Calculated properties

BP<sub>1−x</sub>As<sub>x</sub> (x = 0.754) (F-43m), disordered solid solution | HSE06 | computed band gap with spin-orbit coupling 1.78 eV | computed gap bowing 0.18 eV
Ba<sub>8</sub>In<sub>8</sub>O<sub>19</sub> (Cm) | HSE06 | computed band gap with spin-orbit coupling 2.51 eV
AuLaNi<sub>4</sub> (P-6m2) | r2SCAN | computed band gap with spin-orbit coupling 0.00 eV
InAlO3 (R-3c), random alloy | HSE06 | computed band gap with spin-orbit coupling 4.12 eV
BaPt<sub>2</sub>Sb<sub>2</sub> (C2/m) | r2SCAN+rVV10 | computed band gap with spin-orbit coupling 0.00 eV; vs expt.: BaPt2Sb2 (CaBe2Ge2 type, P4/nmm): band gap = 0 eV (a metal, no gap)
Ga<sub>x</sub>Al<sub>1−x</sub>As (x = 0.891) (F-43m), disordered solid solution | HSE06 | computed band gap with spin-orbit coupling 1.40 eV | computed gap bowing 0.18 eV
Sr3Ir2As4 (C2/m) | HSE06 | computed band gap with spin-orbit coupling 0.00 eV
BiCY<sub>3</sub> (P4/mbm) | r2SCAN | computed band gap with spin-orbit coupling 0.00 eV
SrCaAuSi3 (Fmmm) | r2SCAN | computed band gap with spin-orbit coupling 0.00 eV
NbPt<sub>14</sub>W (P4/mmm) | r2SCAN | computed band gap with spin-orbit coupling 0.00 eV
zinc blende BiIn | HSE06 | computed band gap with spin-orbit coupling 0.00 eV
HgP<sub>14</sub>Pb (Pnma) | HSE06 | computed band gap with spin-orbit coupling 1.99 eV
Al<sub>2</sub>Au<sub>4</sub>YZn (R-3m) | r2SCAN | computed band gap with spin-orbit coupling 0.00 eV
Zn<sub>x</sub>Cd<sub>1−x</sub>Te (x = 0.375) (P6<sub>3</sub>mc), disordered solid solution | HSE06 | computed band gap with spin-orbit coupling 1.54 eV | computed gap bowing 0.33 eV
Te (Cmmm) | HSE06 | computed band gap with spin-orbit coupling 0.00 eV; vs expt.: Te (P3221): band gap = 0.33 eV
Al<sub>2</sub>Ca<sub>4</sub>Sn<sub>5</sub> (P2/m) | r2SCAN | computed band gap with spin-orbit coupling 0.00 eV
Ni<sub>2</sub>PtY<sub>2</sub> (Immm) | r2SCAN | computed band gap with spin-orbit coupling 0.00 eV
Cd<sub>7</sub>Mg<sub>16</sub>PbSe<sub>16</sub>Te<sub>8</sub> (Pm) | HSEsol | computed band gap with spin-orbit coupling 1.91 eV | density 4.39 g/cm³ | energy above competing phases 76 meV/atom
CuO<sub>6</sub>WYb<sub>2</sub> (C2/m) | r2SCAN+U | computed band gap with spin-orbit coupling 0.00 eV
IrPd<sub>2</sub>Sn<sub>3</sub>Y<sub>3</sub> (P-62m) | r2SCAN | computed band gap with spin-orbit coupling 0.00 eV
IrLa<sub>8</sub>Ru<sub>3</sub> (Cm) | r2SCAN | computed band gap with spin-orbit coupling 0.00 eV
AgAuTe<sub>2</sub>Tl<sub>2</sub> (P-6m2) | HSE06 | computed band gap with spin-orbit coupling 0.13 eV
Ag<sub>3</sub>Ba<sub>2</sub>Bi<sub>4</sub>Ca (P-4m2) | r2SCAN+rVV10 | computed band gap with spin-orbit coupling 0.00 eV
CaNiPt (Imma) | r2SCAN | computed band gap with spin-orbit coupling 0.00 eV
Au<sub>4</sub>Ca<sub>3</sub>Zn<sub>4</sub> (Immm) | r2SCAN | computed band gap with spin-orbit coupling 0.00 eV
Au<sub>4</sub>Ba<sub>2</sub>MgSn<sub>3</sub> (P-4m2) | r2SCAN | computed band gap with spin-orbit coupling 0.00 eV
Sr2CaSn2 (C2/m) | HSE06 | computed band gap with spin-orbit coupling 0.00 eV
Ba<sub>3</sub>O<sub>7</sub>Ta<sub>2</sub> (I4/mmm) | r2SCAN | computed band gap with spin-orbit coupling 0.00 eV
SrGaAl<sub>3</sub>O<sub>7</sub> (C2/c), disordered solid solution | HSE06 | computed band gap with spin-orbit coupling 5.19 eV | computed gap bowing 0.34 eV
Pd<sub>2</sub>RhSb<sub>4</sub> (C2/m) | r2SCAN | computed band gap with spin-orbit coupling 0.00 eV
CsLiPaTe4 (P21/m) | r2SCAN+rVV10 | computed band gap with spin-orbit coupling 0.00 eV
Pt3GaB (P21/m) | r2SCAN | computed band gap with spin-orbit coupling 0.00 eV